{"compound": "CoMo₂Ti₃", "space_group": "P4/mmm", "method": "PBEsol", "volume per atom [A^3/atom]": 14.4}
{"compound": "PbMgZnSe3", "space_group": "P3m1", "method": "PBEsol", "volume per atom [A^3/atom]": 28.2}
{"compound": "ZnCu₂SiTe₂S₂", "space_group": "C2", "method": "r²SCAN", "volume per atom [A^3/atom]": 21.9}
{"compound": "Cu₂GdKF₈", "space_group": "I422", "method": "r²SCAN", "volume per atom [A^3/atom]": 13.9}
{"compound": "carbon dioxide (CO₂)", "space_group": "Pnma", "system": "at 1 GPa", "method": "HSE06+D3", "volume per atom [A^3/atom]": 13.8, "lab value": "CO2 (Pa-3) at ambient pressure: volume = 14.82 Å³/atom (150 K, diffraction)"}
{"compound": "SnSbSe₂F", "space_group": "P2₁/m", "method": "HSE06+D3", "volume per atom [A^3/atom]": 24.2}
{"compound": "RbZn₂BO₃Cl₂", "space_group": "R32", "method": "r²SCAN", "volume per atom [A^3/atom]": 21.7}
{"compound": "Al₄CuPt₃Y₂", "space_group": "P4̄m2", "method": "r²SCAN", "volume per atom [A^3/atom]": 18.1}